Crystal, Space group, System, Theory, Result, observed
post-perovskite CaPtO3, -, -, PET-OMAD-S (machine-learned potential), mean linear thermal expansion coefficient at 300 K 7.957 10⁻⁶/K; mean Grüneisen parameter at 300 K 1.332; heat capacity at constant pressure at 300 K 96.40 J/(mol K); entropy at 298.15 K 92.35 J/(mol K), "Grüneisen parameter 1.16 (291 K, expansion and compression by neutron powder diffraction)"
tetragonal ZnInGaTe4, I-4, -, DFT (PBEsol), mean linear thermal expansion coefficient at 300 K 8.857 10⁻⁶/K; mean Grüneisen parameter at 300 K 0.668; heat capacity at constant pressure at 300 K 169.96 J/(mol K); entropy at 298.15 K 306.74 J/(mol K), -
V3Mo, Fm-3m, -, PET-OMAD-S (machine-learned potential), mean linear thermal expansion coefficient at 300 K 8.163 10⁻⁶/K; mean Grüneisen parameter at 300 K 1.603; heat capacity at constant pressure at 300 K 93.48 J/(mol K); entropy at 298.15 K 115.32 J/(mol K), -
cubic ZnO, F-43m, -, DFT (PBEsol), mean linear thermal expansion coefficient at 300 K 3.121 10⁻⁶/K; mean Grüneisen parameter at 300 K 0.488; heat capacity at constant pressure at 300 K 40.18 J/(mol K); entropy at 298.15 K 45.28 J/(mol K), "ZnO (P63mc): linear thermal expansion coefficient 4 10⁻⁶/K (average coefficient), Grüneisen parameter 0.81, standard entropy 43.64 J/(mol K) (single crystal, 298.15 K, calorimetry); ZnO (zincite, P63mc): heat capacity 40.25 J/(mol K) (298 K)"
orthorhombic ZrSn3O8, Immm, -, PET-OMAD-S (machine-learned potential), mean linear thermal expansion coefficient at 300 K 3.963 10⁻⁶/K; mean Grüneisen parameter at 300 K 0.850; heat capacity at constant pressure at 300 K 230.4 J/(mol K); entropy at 298.15 K 227.5 J/(mol K), -
SiC3, P31m, -, PET-OMAD-S (machine-learned potential), mean linear thermal expansion coefficient at 300 K 1.921 10⁻⁶/K; mean Grüneisen parameter at 300 K 0.709; heat capacity at constant pressure at 300 K 44.56 J/(mol K); entropy at 298.15 K 24.532 J/(mol K), -
rhombohedral Ta2WN3, R32, -, DFT (r2SCAN), mean linear thermal expansion coefficient at 300 K 4.944 10⁻⁶/K; mean Grüneisen parameter at 300 K 1.814; heat capacity at constant pressure at 300 K 117.36 J/(mol K); entropy at 298.15 K 113.70 J/(mol K), -
rhombohedral MgTe, R3m, -, DFT (PBEsol), mean linear thermal expansion coefficient at 300 K 4.123 10⁻⁶/K; mean Grüneisen parameter at 300 K 0.386; heat capacity at constant pressure at 300 K 47.06 J/(mol K); entropy at 298.15 K 77.24 J/(mol K), "MgTe (hexagonal, P63mc): standard entropy 74.5 J/(mol K) (298 K)"
cubic MgO, Fm-3m, -, PET-OMAD-S (machine-learned potential), mean linear thermal expansion coefficient at 300 K 10.96 10⁻⁶/K; mean Grüneisen parameter at 300 K 1.607; heat capacity at constant pressure at 300 K 37.92 J/(mol K); entropy at 298.15 K 27.76 J/(mol K), "linear thermal expansion coefficient 10.5 10⁻⁶/K (300 K, handbook value), Grüneisen parameter 1.54 (300 K, from measured expansion), heat capacity 37.38 J/(mol K) (300 K), standard entropy 27 J/(mol K) (298.15 K, evaluated compilation)"
hexagonal MoAs, P-6m2, -, PET-OMAD-S (machine-learned potential), mean linear thermal expansion coefficient at 300 K 7.631 10⁻⁶/K; mean Grüneisen parameter at 300 K 1.689; heat capacity at constant pressure at 300 K 46.32 J/(mol K); entropy at 298.15 K 55.72 J/(mol K), -
alpha-Ca, -, -, DFT (PBEsol), mean linear thermal expansion coefficient at 300 K 20.04 10⁻⁶/K; mean Grüneisen parameter at 300 K 1.052; heat capacity at constant pressure at 300 K 25.60 J/(mol K); entropy at 298.15 K 42.30 J/(mol K), "linear thermal expansion coefficient 22.3 10⁻⁶/K (α, fcc, 273 to 673 K, average over range), Grüneisen parameter 1.14 (fcc), heat capacity 25.31 J/(mol K) (α, fcc, 298 K), standard entropy 41.588 J/(mol K) (alpha, fcc, 298.15 K)"
YScS2, P4/mmm, -, PET-OMAD-S (machine-learned potential), mean linear thermal expansion coefficient at 300 K 10.93 10⁻⁶/K; mean Grüneisen parameter at 300 K 1.626; heat capacity at constant pressure at 300 K 91.84 J/(mol K); entropy at 298.15 K 111.20 J/(mol K), -
Cu2In2Te3S, C2, -, PET-OMAD-S (machine-learned potential), mean linear thermal expansion coefficient at 300 K 7.102 10⁻⁶/K; mean Grüneisen parameter at 300 K 0.774; heat capacity at constant pressure at 300 K 192.16 J/(mol K); entropy at 298.15 K 334.40 J/(mol K), -
zinc-blende GaN, F-43m, at 12 GPa, PET-OMAD-S (machine-learned potential), mean linear thermal expansion coefficient at 300 K 2.735 10⁻⁶/K; mean Grüneisen parameter at 300 K 0.724; heat capacity at constant pressure at 300 K 34.30 J/(mol K); entropy at 298.15 K 32.02 J/(mol K), "GaN (P63mc) at ambient pressure: standard entropy 36.4 J/(mol K) (at 298 K, by low-temperature heat-capacity calorimetry); GaN (hexagonal, P63mc) at ambient pressure: linear thermal expansion coefficient 5.59 10⁻⁶/K; GaN (wurtzite, P63mc) at ambient pressure: heat capacity 35.3 J/(mol K) (300 K)"
CsCl-type LiPd, Pm-3m, -, DFT (PBEsol), mean linear thermal expansion coefficient at 300 K 18.58 10⁻⁶/K; mean Grüneisen parameter at 300 K 1.705; heat capacity at constant pressure at 300 K 44.38 J/(mol K); entropy at 298.15 K 56.00 J/(mol K), -
AlInN2, P-4m2, -, PET-OMAD-S (machine-learned potential), mean linear thermal expansion coefficient at 300 K 3.034 10⁻⁶/K; mean Grüneisen parameter at 300 K 0.645; heat capacity at constant pressure at 300 K 70.92 J/(mol K); entropy at 298.15 K 67.40 J/(mol K), -
tetragonal Ti2NiPtGe2, P-4m2, -, DFT (r2SCAN), mean linear thermal expansion coefficient at 300 K 7.464 10⁻⁶/K; mean Grüneisen parameter at 300 K 1.552; heat capacity at constant pressure at 300 K 138.54 J/(mol K); entropy at 298.15 K 168.24 J/(mol K), -
cubic Y2CuIn, Fm-3m, -, DFT (r2SCAN), mean linear thermal expansion coefficient at 300 K 16.12 10⁻⁶/K; heat capacity at constant pressure at 300 K 101.84 J/(mol K); entropy at 298.15 K 188.16 J/(mol K), -
monoclinic Cd4S3O, Cm, -, PET-OMAD-S (machine-learned potential), mean linear thermal expansion coefficient at 300 K 4.625 10⁻⁶/K; mean Grüneisen parameter at 300 K 0.533; heat capacity at constant pressure at 300 K 183.12 J/(mol K); entropy at 298.15 K 283.68 J/(mol K), -
monoclinic SrMg2Zr3N6, C2/m, -, PET-OMAD-S (machine-learned potential), mean linear thermal expansion coefficient at 300 K 12.47 10⁻⁶/K; mean Grüneisen parameter at 300 K 2.316; heat capacity at constant pressure at 300 K 246.8 J/(mol K); entropy at 298.15 K 242.5 J/(mol K), -
tetragonal Cu2PdSn, P4/mmm, -, DFT (PBEsol), mean linear thermal expansion coefficient at 300 K 16.31 10⁻⁶/K; mean Grüneisen parameter at 300 K 2.596; heat capacity at constant pressure at 300 K 101.08 J/(mol K); entropy at 298.15 K 156.68 J/(mol K), -
Ru3Pt, Pm-3m, -, DFT (PBEsol), mean linear thermal expansion coefficient at 300 K 7.311 10⁻⁶/K; mean Grüneisen parameter at 300 K 2.508; heat capacity at constant pressure at 300 K 98.72 J/(mol K); entropy at 298.15 K 127.68 J/(mol K), -
antiperovskite Mg3NBi, -, -, PET-OMAD-S (machine-learned potential), mean linear thermal expansion coefficient at 300 K 14.52 10⁻⁶/K; mean Grüneisen parameter at 300 K 1.524; heat capacity at constant pressure at 300 K 112.70 J/(mol K); entropy at 298.15 K 137.60 J/(mol K), -
rhombohedral PdPt2Te6, R-3, -, PET-OMAD-S (machine-learned potential), mean linear thermal expansion coefficient at 300 K 16.85 10⁻⁶/K; mean Grüneisen parameter at 300 K 2.096; heat capacity at constant pressure at 300 K 224.82 J/(mol K); entropy at 298.15 K 372.69 J/(mol K), -
LiBaP, Cmcm, -, PET-OMAD-S (machine-learned potential), mean linear thermal expansion coefficient at 300 K 19.86 10⁻⁶/K; mean Grüneisen parameter at 300 K 1.504; heat capacity at constant pressure at 300 K 70.62 J/(mol K); entropy at 298.15 K 101.43 J/(mol K), -
rocksalt YS, Fm-3m, -, DFT (r2SCAN), mean linear thermal expansion coefficient at 300 K 11.54 10⁻⁶/K; mean Grüneisen parameter at 300 K 1.911; heat capacity at constant pressure at 300 K 47.22 J/(mol K); entropy at 298.15 K 60.46 J/(mol K), -
cubic Sr2H3F, Pn-3m, -, DFT (r2SCAN), mean linear thermal expansion coefficient at 300 K 14.57 10⁻⁶/K; mean Grüneisen parameter at 300 K 1.267; heat capacity at constant pressure at 300 K 95.94 J/(mol K); entropy at 298.15 K 111.90 J/(mol K), -
monoclinic In2NbVO8, P2, -, DFT (r2SCAN), mean linear thermal expansion coefficient at 300 K 5.112 10⁻⁶/K; mean Grüneisen parameter at 300 K 1.016; heat capacity at constant pressure at 300 K 225.6 J/(mol K); entropy at 298.15 K 220.1 J/(mol K), -
tetragonal MgGeN2, I-42d, -, PET-OMAD-S (machine-learned potential), mean linear thermal expansion coefficient at 300 K 4.171 10⁻⁶/K; mean Grüneisen parameter at 300 K 0.766; heat capacity at constant pressure at 300 K 69.92 J/(mol K); entropy at 298.15 K 59.80 J/(mol K), -
TiGaN2, P4/mmm, -, PET-OMAD-S (machine-learned potential), mean linear thermal expansion coefficient at 300 K 10.57 10⁻⁶/K; mean Grüneisen parameter at 300 K 2.468; heat capacity at constant pressure at 300 K 78.08 J/(mol K); entropy at 298.15 K 68.16 J/(mol K), -
tetragonal PdS, P42/mmc, -, DFT (r2SCAN), mean linear thermal expansion coefficient at 300 K 4.574 10⁻⁶/K; mean Grüneisen parameter at 300 K 0.736; heat capacity at constant pressure at 300 K 44.02 J/(mol K); entropy at 298.15 K 55.76 J/(mol K), "PdS (P42/m): heat capacity 10.374 cal/(mol K) (298 K), standard entropy 46 J/(mol K) (298 K)"
tetragonal BaWO4, -, -, DFT (PBEsol), mean linear thermal expansion coefficient at 300 K 12.04 10⁻⁶/K; mean Grüneisen parameter at 300 K 1.147; heat capacity at constant pressure at 300 K 118.20 J/(mol K); entropy at 298.15 K 156.06 J/(mol K), "linear thermal expansion coefficient 4.43 10⁻⁶/K (scheelite, in the basal plane, 303 K, X-ray powder diffraction), heat capacity 133.8 J/(mol K) (298 K), standard entropy 154.1 J/(mol K) (298 K)"